CaI3(SCN) (space group Pmn21) was studied in r²SCAN+rVV10, where its frequency of the lowest-lying optic mode at the zone centre equals 28 cm⁻¹ and its highest zone-centre vibrational frequency including the LO shift equals 2189 cm⁻¹.
Within r²SCAN+U, KFeO2 (space group C2/c) is found to have a formation enthalpy of -1.6 eV/atom. Experiment gives KFeO2 (Pbca) a formation enthalpy of -691 kJ/mol, or -1.79 eV/atom (298 K, thermochemical tables).
AuCu3-type YIn3 (space group Pm-3m) was studied in SevenNet-l3i5 (machine-learned potential), where its volume per atom equals 25 Å³/atom. Experiment gives it a volume of 24.33 Å³/atom (diffraction).
B4PN3 (space group P-43m, cubic) was studied in PBE, where its average electronic part of the relative permittivity equals 6.109, its static refractive index n(0) averaged over directions equals 2.472 and its extraordinary minus ordinary refractive index equals 0.000.
Within r2SCAN, GdFe4Be2Al6 (space group Immm, orthorhombic) is found to have a ρ_calc of 5.17 g/cm³, an energy above the lowest-energy combination of other phases of 74 meV per atom, a cohesive energy (E_coh) of 4.26 eV/atom and a density of states at the Fermi level of 0.48 per eV per atom.
AgCu3Cl4 (space group P-43m) was studied in r²SCAN+rVV10, where its magnetic moment equals 0.0 μB per atom.
Within r2SCAN, MgIn2 (space group P-3m1) is found to have a magnetic moment of 0.0 μB per atom.
Lu2Hf2O7 (space group P1, triclinic) was studied in r2SCAN, where its volume per atom equals 12 Å³/atom.
BaZn2Ga2 (space group I4/mmm, tetragonal) was studied in r2SCAN, where its formation enthalpy equals -0.4 eV/atom.
LiYS2 (space group R-3m, rhombohedral) was studied in PBEsol, where its volume per atom equals 20 Å³/atom.
AgTaO3 (space group R-3c, rhombohedral) was studied in HSE06, where its computed bandgap equals 3.4 eV.
Within r2SCAN, K2Be5H12 (space group P1, triclinic) (spin polarisation off) is found to have a volume per atom of 11 Å³/atom.
Within MACE-MPA-0 (machine-learned potential), a neutral niobium monovacancy in TiNbCN (space group R3m, rhombohedral) (28-atom simulation cell, with respect to the elemental phases) is found to have a formation enthalpy of 3.3 eV.
Within SevenNet-l3i5 (machine-learned potential), TiNbSi4 (space group F222, orthorhombic) is found to have a formation enthalpy of -0.6 eV/atom.
Within r²SCAN+rVV10, lead substituting for silver in SrAgAs (space group P63/mmc, hexagonal) (1 out of 8) (remark: doubtful: it includes the strain energy of another functional's geometry) is found to have a substitution energy of 1.7 eV.
BeTe (space group F-43m, cubic) (biaxially strained by +0.75% in the (001) plane) was studied in PBE, where its average electronic part of the relative permittivity equals 7.524, its static refractive index n(0) averaged over directions equals 2.743 and its extraordinary minus ordinary refractive index equals -0.017. Measurements on unstrained BeTe (F-43m) find a refractive index of 2.65 (at 589 nm). Measurements on unstrained BeTe (zinc blende, F-43m) find an electronic permittivity of 7 (298 K, infrared reflection).